Calculated properties

Pt<sub>2</sub>P (space group P4/mmm, #123) by LDA → density of states within about 0.4 eV of the Fermi energy 0.372 states/eV per atom
CdBeTe<sub>2</sub> (space group Pna2<sub>1</sub>, #33) by HSE06 → calculated minimum direct band gap 2.73 eV, calculated energy gap including spin-orbit interaction 2.41 eV
P6_3/mmc C(0001)/P6_3/mmc BaNiO3(10-10) stack by r2SCAN+rVV10 → shortest distance across the interface 3.10 Å, interfacial dipole energy 0.27 eV
Cu<sub>2</sub>ZrAl (space group P6<sub>3</sub>/mmc, #194) by r2SCAN → Cu–Al nearest-neighbor distance 2.53 Å, Cu–Zr nearest-neighbor distance 2.70 Å
GdZrSb (space group I4/mmm, #139) by r2SCAN+rVV10 → mean Bader atomic volume of gadolinium 20.9 Å3, mean Bader atomic volume of zirconium 20.2 Å3, mean Bader atomic volume of antimony 35.6 Å3
Hf<sub>2</sub>Pt<sub>9</sub>Zn (space group P4/mmm, #123) by r2SCAN → free-carrier plasma energy without interband screening 3.52 eV, unscreened plasma energy (minimum over polarisation directions) 3.35 eV, total solar absorptance of an opaque surface 43 %, visible light transmittance of a 10 nm film 10 %, width of the hyperbolic region 0.00 eV, average imaginary part of the interband relative permittivity (800–2500 nm) 25
open-framework elemental silicon (Si24), -1% biaxial strain in the (010) plane by SevenNet-0 (machine-learned potential) → total energy per atom referenced to zero strain 1.563 meV atom⁻¹, average in-plane stress (tensile positive) -1.129 GPa
PtPd2Al (space group Fmmm) by MACE-MPA-0 (machine-learned potential) → wavenumber of the lowest-lying optical phonon at the Brillouin zone centre (negative if imaginary) 58.45 cm-1
CaLaPd<sub>2</sub>Sb<sub>2</sub> (space group P-3m1, #164), on the lattice of BaLaPd2Sb2 by PBEsol → wavenumber of the lowest-lying optical phonon at the Brillouin zone centre (negative if imaginary) 21.62 cm-1
La<sub>2</sub>NiAu<sub>2</sub> (space group C2/m, #12) by r2SCAN → width of the hyperbolic region 0.00 eV, average imaginary part of the interband relative permittivity (800–2500 nm) 40
SICl (space group P1, #1), on the lattice of SeICl by r2SCAN+D3(BJ) → average nearest-neighbor distance 2.306 Å, avg. 1NN shell distance (S site) 2.227 Å
Cu2GaFeTe4 (space group I-4) by r2SCAN → density of states within about 0.2 eV of the Fermi energy 0.470 states/eV per atom, spin polarization near E<sub>F</sub> -4.23 %, largest local magnetic moment (spin contribution) 3.370 μB
CaCu2P2 (space group P-3m1) by PBEsol (remark: without LO-TO splitting) → top zone-centre optical mode 322 cm-1
TaNb<sub>4</sub>Pt (space group P2<sub>1</sub>/m, #11) by r2SCAN → imaginary part of the interband dielectric function at 0.5 eV 131, imaginary part of the interband dielectric function at 0.75 eV 89, imaginary part of the interband dielectric function at 1 eV 61, imaginary part of the interband dielectric function at 1.25 eV 50, imaginary part of the interband dielectric function at 1.5 eV 41, imaginary part of the interband dielectric function at 2 eV 27
Cd<sub>3</sub>HgZn<sub>2</sub>S<sub>6</sub> (space group P3m1, #156), phosphorus dopant on a sulfur site (site 5 of 6), 1 in 18 by PBEsol → ΔE<sub>sub</sub> 1.96 eV
Sr<sub>4</sub>TiCoO<sub>8</sub> (space group Cmmm, #65), nitrogen dopant on an oxygen site (next to 1 Co), 1 in 16 by SOGGA → calculated electronic gap between occupied and empty levels 0.000 eV
RuRh<sub>2</sub>Pt<sub>6</sub> (space group C2/m, #12) by PET-OMAD-S (machine-learned potential) → compression modulus 270 GPa
WSe2 (space group P-6m2), at 8 GPa by DD-r2SCANH → calculated band gap E<sub>g</sub> 1.48 eV; vs expt.: WSe2 (P-6m2): optical gap = 1.74 eV (film, 1 layer, 0 K, photoluminescence of the neutral exciton)
Be3HgSe4 (space group P-43m) by PBEsol → calculated minimum direct energy gap 1.682 eV
Al–Si–O glass (24.3 at.% Al, 13.1 at.% Si and 62.6 at.% O) by a learned potential → ρ 2.653 g/cm³, total atomic number density 78.895 atoms/nm³, average cation CN 4.261
Cu<sub>3</sub>AgIn (space group Cm, #8) by r2SCAN → density of states within about 0.4 eV of the Fermi energy 0.271 states/eV per atom, highest Γ-point phonon frequency of the simulation cell 197.0 cm-1, ΔE<sub>mix</sub> vs. I4/m Ag<sub>4</sub>In and I4/m Cu<sub>4</sub>In 52.25 meV atom⁻¹
Ag2HgGeS4 (space group I-42m) by HSE06 → E<sub>form</sub> -0.31 eV/atom
Pb<sub>4</sub>SSe<sub>3</sub> (space group R-3m, #166) by PBEsol → calculated band gap E<sub>g</sub> 0.17 eV
ErWC<sub>2</sub> (space group Pnma, #62) by r2SCAN → ρλ along the worst axis 31.5 ×10⁻¹⁶ Ω m²
tetragonal V<sub>5</sub>Si<sub>3</sub> (110) on hexagonal Ti (10-11) by r2SCAN+rVV10 → ideal work of separation (W<sub>sep</sub>) 4.63 J/m^2, shortest distance across the interface 2.43 Å, ΔΦ (film relative to the substrate) 0.732 eV
CdMoTeO6 (space group P-421m) by r2SCAN → refractive index for light polarized perpendicular to the c axis 2.197, n<sub>c</sub> 1.973
NiPtAl<sub>2</sub> (space group P4/mmm, #123) by PBEsol → atomic volume 13.1 Å³/atom
C<sub>30</sub>H<sub>22</sub>Br<sub>8</sub>Cd<sub>2</sub>N<sub>4</sub>O<sub>12</sub> (space group P-1, #2) by r2SCAN+rVV10 → bulk-to-shear modulus ratio 2.88, longitudinal sound velocity v<sub>L</sub> 3.42 km/s, transverse wave speed c<sub>T</sub> 1.67 km/s, average sound speed v<sub>avg</sub> 1.87 km/s, Θ<sub>D</sub> 243 K, minimum lattice thermal conductivity 0.71 W/(m K)
Ba<sub>2</sub>SrIn<sub>2</sub>As<sub>4</sub> (space group C2/m, #12), holes by r2SCAN + SOC (remark: The undoped crystal's own electrons and holes change the coefficient by 10 μV/K or more up to 10¹⁸ per cm³ at 600 K and up to 10¹⁹ at 900 K, and the second set's often at heavier doping and lower temperature too. Those values, of which some even have their sign reversed, hang on the gap, and on giving electrons and holes the same relaxation time. r2SCAN usually makes a gap too narrow. HSE06 gives these bands a gap of 0.73 eV) → Seebeck coefficient S at T = 900 K and doping concentration 1e+18 cm⁻³ -110 uV/K, Seebeck coefficient S at T = 900 K and doping concentration 1e+19 cm⁻³ 141 uV/K, Seebeck coefficient S at T = 900 K and doping concentration 1e+20 cm⁻³ 258 uV/K, Seebeck coefficient S at T = 900 K and doping concentration 1e+21 cm⁻³ 100 uV/K
Pd<sub>5</sub>Ag (space group P4/mmm, #123) by r2SCAN → wavenumber of the lowest-lying optical phonon at the Brillouin zone centre (negative if imaginary) 63.69 cm-1
ZnN<sub>6</sub> (space group C2, #5), +2% uniaxial strain along [100] by DD-RSH-CAM → calculated minimum direct energy gap 6.977 eV
PdSiS3 (space group C2/m) by r2SCAN+rVV10 and r2SCAN → mean energy of the longitudinal polar phonons 57 meV